{"formula": "ZrNbN2", "sg": "P4/mmm", "xc": "PBEsol+DMFT", "Sommerfeld constant [mJ/(mol K²)]": 4.628}
{"formula": "Y2ZnNi3", "sg": "R-3m", "xc": "PBEsol+DMFT", "Sommerfeld constant [mJ/(mol K²)]": 9.594}
{"formula": "TiAg6Al5", "sg": "Cmmm", "case": "(001)-plane biaxial strain: +0.5%", "xc": "PBEsol+DMFT", "Sommerfeld constant [mJ/(mol K²)]": 15.14}
{"formula": "SrCu3O4", "sg": "Cmmm", "case": "-1.5% uniaxial strain along [010], other dimensions held", "xc": "PBEsol+DMFT", "Sommerfeld constant [mJ/(mol K²)]": 24.832}
{"formula": "Ni3In", "sg": "Pm-3m", "case": "+2% uniaxial strain along [110]", "xc": "PBEsol+DMFT", "Sommerfeld constant [mJ/(mol K²)]": 27.152, "experimental value": "Ni3In (P63/mmc): Sommerfeld coefficient 51.6 mJ/(mol K²) (with the phonons' share taken from Ni₃Sn, at a low temperature, from the heat capacity, on a sintered polycrystal)"}
{"formula": "Fe6NiPtN2", "sg": "P4/mmm", "case": "P4/mmm order with 67% unlike pairs", "xc": "PBEsol+DMFT", "Sommerfeld constant [mJ/(mol K²)]": 200.5}
{"formula": "cubic antiperovskite Ni3InC", "xc": "PBEsol+DMFT", "Sommerfeld constant [mJ/(mol K²)]": 5.990}
{"formula": "Ti3Pd5", "sg": "P4/mmm", "case": "+3% biaxial strain in the (001) plane", "xc": "PBEsol+DMFT", "Sommerfeld constant [mJ/(mol K²)]": 13.456}
{"formula": "Fe4SnC2Se", "sg": "P-6m2", "xc": "PBEsol+DMFT", "Sommerfeld constant [mJ/(mol K²)]": 72.912}
{"formula": "CrIr2", "sg": "C2/m", "xc": "PBEsol+DMFT", "Sommerfeld constant [mJ/(mol K²)]": 9.708}
{"formula": "VCrIr3Mn3", "sg": "P-6m2", "xc": "PBEsol+DMFT", "Sommerfeld constant [mJ/(mol K²)]": 40.136}
{"formula": "LaFeSn3(100) surface", "sg": "I4mm", "case": "9.3 Å thick film", "xc": "PBEsol+DMFT", "Sommerfeld constant [mJ/(mol K²)]": 42.740}
{"formula": "K2SrCdNiS4", "sg": "Cm", "xc": "PBEsol+DMFT", "Sommerfeld constant [mJ/(mol K²)]": 59.220}
{"formula": "CoGe", "sg": "P63/mmc", "case": "initialized in the P63/mmc phase", "xc": "PBEsol+DMFT", "Sommerfeld constant [mJ/(mol K²)]": 3.492}
{"formula": "MoN", "sg": "P63/mmc", "xc": "PBEsol+DMFT", "Sommerfeld constant [mJ/(mol K²)]": 1.926}
{"formula": "Ta2Co2Al", "sg": "P4/mbm", "xc": "PBEsol+DMFT", "Sommerfeld constant [mJ/(mol K²)]": 8.905}
{"formula": "Zr3Fe2Rh", "case": "(110)-cut slab, ≈9-Å-thick layer, film plane {110} in the underlying cubic frame", "xc": "PBEsol+DMFT", "Sommerfeld constant [mJ/(mol K²)]": 14.862}
{"formula": "MgLaRhSi2", "sg": "I-4m2", "xc": "PBEsol+DMFT", "Sommerfeld constant [mJ/(mol K²)]": 4.195}
{"formula": "Ta3RuVN5", "sg": "P3m1", "xc": "PBEsol+DMFT", "Sommerfeld constant [mJ/(mol K²)]": 14.33}
{"formula": "VSi", "sg": "P213", "xc": "PBEsol+DMFT", "Sommerfeld constant [mJ/(mol K²)]": 2.754}
{"formula": "NiAuIn", "sg": "Imma", "xc": "PBEsol+DMFT", "Sommerfeld constant [mJ/(mol K²)]": 3.594}
{"formula": "Be5Ti", "sg": "P6/mmm", "xc": "PBEsol+DMFT", "Sommerfeld constant [mJ/(mol K²)]": 6.282}
{"formula": "ZrCrSi4C6", "sg": "Pmm2", "case": "uniaxial strain ∥ [001]: -3%, transverse dimensions constant", "xc": "PBEsol+DMFT", "Sommerfeld constant [mJ/(mol K²)]": 12.80}
{"formula": "VRuPt2", "sg": "P4/mmm", "xc": "PBEsol+DMFT", "Sommerfeld constant [mJ/(mol K²)]": 14.540}